Simulation summary

Calculations on CaNiZn11 [C2/m] with r²SCAN yield a number of 3d electrons per nickel atom in filled states of 9.1, a mean energy of the filled nickel 3d states measured from the Fermi level of -1.85 eV, a number of 3d electrons per zinc atom in filled states of 10 and a mean energy of the filled zinc 3d states measured from the Fermi level of -7.70 eV. Calculations on CdTe (110)/Si3Ge (112) [diamond structure (110)] with r²SCAN+rVV10 with HSE06 band edges yield a VBO (film − the substrate) of -0.81 eV and a CBO (film − the substrate) of -0.34 eV. With r²SCAN+rVV10, we obtain for PbTe2 [Pa-3] (at 300 K) a cubic force at classical thermal amplitudes (% of harmonic) of 28, a four-phonon percentage of the total scattering rate of heat-carrying phonons of 17 and a percentage contribution of tunneling to thermal conductivity of 37. Calculations on Na4MgZnCl4Br4 [Immm] with PET-OMat-S (machine-learned potential) yield a bulk modulus of 18 GPa. Calculations on the 99Ru nuclear gamma resonance (NGR) spectrum of Ru2Sb3P [Pm] with r²SCAN yield a ⟨δ⟩ relative to Ru metal of -0.47 mm/s. With HSE06, we obtain for FrCr3S5 [C2/m] a calculated bandgap of 2.00 eV. With r²SCAN+rVV10, we obtain for AlSe [C2/m] an exfoliation energy per unit area of 13.1 meV Å⁻², an exfoliation energy per atom of 63 meV atom⁻¹, an ionisation energy I of the free-standing layer of 5.33 eV and an E_vac − E_CBM (monolayer) of 3.41 eV. With r²SCAN, we obtain for Na3AgO2 [Ibam] a B/G ratio of 1.86, a longitudinal wave velocity of 5.01 km s⁻¹, a v_t of 2.80 km s⁻¹, a Debye velocity of 3.12 km s⁻¹, a Debye temperature θ_D of 382 K and a κ_L,min of 1.0 W/(m K). Calculations on Zr3Au5 [P4/mmm] with r²SCAN yield a formation enthalpy of -0.61 eV atom⁻¹. Calculations on Sc2CF2 [P-3m1] (at 300 K) with r²SCAN+rVV10 yield a cubic force at classical thermal amplitudes (% of harmonic) of 15, a four-phonon percentage of the total scattering rate of heat-carrying phonons of 5 and a percentage contribution of tunneling to thermal conductivity of 3. With PET-OMat-S (machine-learned potential), we obtain for LaZn2P2 [I4/mmm] (on the lattice of LaCu2P2) a lowest zone-centre optic mode frequency (negative when imaginary) of 111.2 cm^-1. Calculations on Tl2ZrBr5F [I4mm] with r²SCAN+rVV10 yield an electron mass m* in the basal (ab) plane of 1.1 m_e and a m_e* along c of 5.5 m_e. Calculations on Ga7NP3As3 [R3m] with r²SCAN yield a lattice parameter along the a axis of 3.842 angstrom, a length of lattice vector c of 65.78 angstrom, a ρ_calc of 4.857 g/cm3 and an average nearest-neighbor distance of 2.299 angstrom. Calculations on an isolated sheet of Mg2NiBr6 [C2/m] (1 layer) with rVV10 yield a cleavage energy of 0.26 J/m^2. Calculations on IrRhZnAl [F-43m] (-2.4% biaxial strain in the (110) plane, other dimensions held) with PBEsol yield a mean density of states in a window of roughly ±0.2 eV centred on E_F of 0.238 states/eV per atom, a Fermi velocity averaged over the Fermi surface of 9.380 10⁵ m/s, an energy difference ΔE with respect to the unstrained lattice of 27.49 meV atom⁻¹ and an average in-plane stress (σ_xx + σ_yy)/2 (tensile > 0) of -14.84 GPa. With PET-OMat-S (machine-learned potential), we obtain for Mn2FeIr2CoAlGa [Pmm2] (1 + 1 superlattice) a formation enthalpy of -0.36 eV atom⁻¹. Calculations on Ba5Nb4O15 [P-3m1] (on the r2SCAN structure) with CAM-B3LYP yield a calculated direct band gap of 7.29 eV. When it is measured, the smallest direct gap is 3.9 eV (powder, diffuse reflectance). With r²SCAN+rVV10 with HSE06 band edges, we obtain for an arsenic substitutional on tellurium (As_Te) in InSiTe3 [P-31m] an acceptor ionization energy (0/-) of 0.02 eV and a (0/-) CTL below the CBM of 0.93 eV. With r²SCAN+rVV10, we obtain for GeN2I2 [C2/m] a magnitude of the N quadrupole coupling constant of 5.68 MHz, a highest ν_NQR(N) of 4.27 MHz, a principal EFG component V_zz at the I site of 1.11 ×10²¹ V/m², an asymmetry parameter of the electric field gradient at I of 0.16, a magnitude of the I quadrupole coupling constant of 18.4 MHz and a highest ν_NQR(I) of 5.49 MHz. Calculations on Cs3GaAs2 [P21/c] with HSE06 yield a calculated direct band gap of 1.53 eV and a calculated E_g^SOC of 1.49 eV. Calculations on Ac3As2Se [Immm] with r²SCAN+rVV10 yield a mean energy of the filled arsenic 4p states measured from the Fermi level of -2.57 eV, a number of 4p electrons per selenium atom in filled states of 4.5 and a mean energy of the filled selenium 4p states measured from the Fermi level of -4.24 eV. With rev-vdW-DF2, we obtain for an isolated sheet of NbS2H (two layers, turned 180°, S over S) an interlayer binding energy of the bilayer of 0.229 J/m^2. Calculations on Bi2Se3 (0001) deposited on InP (111)B with r²SCAN+rVV10 yield an ideal work of separation (W_sep) of 0.28 J/m^2, a closest atomic contact across the interface of 3.58 angstrom and a potential step due to the interface dipole of -0.09 eV. Calculations on Sc3SeS2 [Immm] with r²SCAN yield an unscreened plasma energy of the conduction electrons of 5.25 eV, a smallest principal Drude plasma energy ħω_p of 3.78 eV, a lowest plasmon frequency of 2.71 eV, a −ε′/ε″ (633 nm) of 1.8, a total solar absorptance of an opaque surface of 32 % and a VLT (10 nm film) of 75 %. With r²SCAN, we obtain for Ba3(BO3)As [P63/mmc] a B/G ratio of 1.65, a longitudinal wave velocity of 4.25 km s⁻¹, a v_t of 2.46 km s⁻¹, a Debye velocity of 2.73 km s⁻¹, a Debye temperature θ_D of 285 K and a κ_L,min of 0.63 W/(m K). With HSE06, we obtain for Pb3Cd2S3Te2 [R3m] (-1.5% uniaxial strain along [1-100]) an average lateral strain of 0.647 %. Calculations on SrAg4P2 [R-3m] with SCAN yield a calculated bandgap of 0.00 eV. With r²SCAN, we obtain for Ho2Si2O7 [Pnma] (at 300 K) a lattice contribution to the thermal conductivity along a within one grain of size 100 nm of 2.7 W/(m K), a κ_L along b in a single 100 nm grain of 3.9 W/(m K) and a single-grain lattice thermal conductivity κ_l (c axis, 100 nm grain) of 3.4 W/(m K). With r²SCAN, we obtain for MgCuGa [P-62m] a formation enthalpy of -0.15 eV atom⁻¹. With DD-RSH-CAM with spin-orbit coupling, we obtain for InVO4 [I41/amd] a calculated E_g^dir − E_g (DD-RSH-CAM) of 0.00 eV. Calculations on YScO4 [Cm] (at 9 GPa) with r²SCAN yield a lowest zone-centre optic mode frequency (negative when imaginary) of 172.2 cm^-1. Calculations on a-Ta–Ge–O (19.3 at.% Ta, 10.8 at.% Ge and 69.9 at.% O) with r²SCAN+rVV10 (remark: a learned potential made the glass) yield a volumetric mass density of 6.280 g/cm3, a modulus of elasticity in tension of 80.990 GPa, a mean cation coordination number of 5.120, an average bond length of 1.893 angstrom and a per-atom formation energy of -2.597 eV atom⁻¹.